DFT results

crystal  symmetry  method  compression modulus [GPa]  experimental value
K<sub>2</sub>ZnSiS<sub>4</sub>  I-4, #82  GGA-PBEsol  34  -
La<sub>2</sub>Ga<sub>3</sub>AlN<sub>6</sub>  P1, #1  r²SCAN  153  -
L12 Cu3Au  Pm-3m  revPBE  129  bulk modulus 152 GPa
SrInF5  C2/c  r²SCAN  94  -